Simulation summary

Os$_{2}$Zr$_{4}$N (space group No. 227) by r²SCAN => ΔE$_{f}$ -0.92 eV/atom
Ba$_{6}$Si$_{2}$O (space group No. 14) by r²SCAN => ΔE$_{f}$ -0.86 eV/atom
LiYI4 (space group P2/m) by r2SCAN+rVV10 => ΔE$_{f}$ -1.53 eV/atom
InMgK$_{2}$Cl$_{6}$ (space group No. 166) by r2SCAN+rVV10 => ΔE$_{f}$ -1.93 eV/atom
cubic magnesium dioxide by r2SCAN+D4 => ΔE$_{f}$ -1.99 eV/atom [experimental value: formation enthalpy -622 kJ/mol, or -2.15 eV/atom (298 K)]
RaBaSe$_{2}$ (space group No. 123), 1 + 1 superlattice by r²SCAN => ΔE$_{f}$ -2.31 eV/atom
Bi$_{3}$Yb$_{4}$ (space group No. 220) by r2SCAN+rVV10 => ΔE$_{f}$ -1.07 eV/atom
BaSrTiS4 (space group P21/m) by r2SCAN+rVV10 => ΔE$_{f}$ -2.10 eV/atom
scheelite-type lead(II) molybdate by rev-vdW-DF2 => ΔE$_{f}$ -1.95 eV/atom [experimental value: formation enthalpy -1051.9 kJ/mol (wulfenite, 298.15 K)]
V$_{2}$GaLaSr$_{2}$O$_{9}$ (space group No. 5) by r2SCANh => ΔE$_{f}$ -3.04 eV/atom
Ga$_{2}$Ir$_{3}$Sr (space group No. 191) by LDA (remark: doubtful: it includes the strain energy of another functional's geometry) => ΔE$_{f}$ -0.44 eV/atom
MgTiNi2Bi2 (space group I-42d) by r²SCAN => ΔE$_{f}$ -0.32 eV/atom
pyrite-type nickel diselenide (space group No. 205) by PBEsol => ΔE$_{f}$ -0.31 eV/atom [experimental value: formation enthalpy -108.9 kJ/mol (298 K, quoted from Gmelin's Handbook of Inorganic Chemistry)]
Pm3Os2O10 (space group C2/m) by r²SCAN => ΔE$_{f}$ -2.49 eV/atom
Ag$_{3}$CuV$_{6}$ (space group No. 38) by PBEsol => ΔE$_{f}$ 0.13 eV/atom
YPSe$_{2}$S$_{2}$ (space group No. 2) by r2SCAN+rVV10 => ΔE$_{f}$ -1.11 eV/atom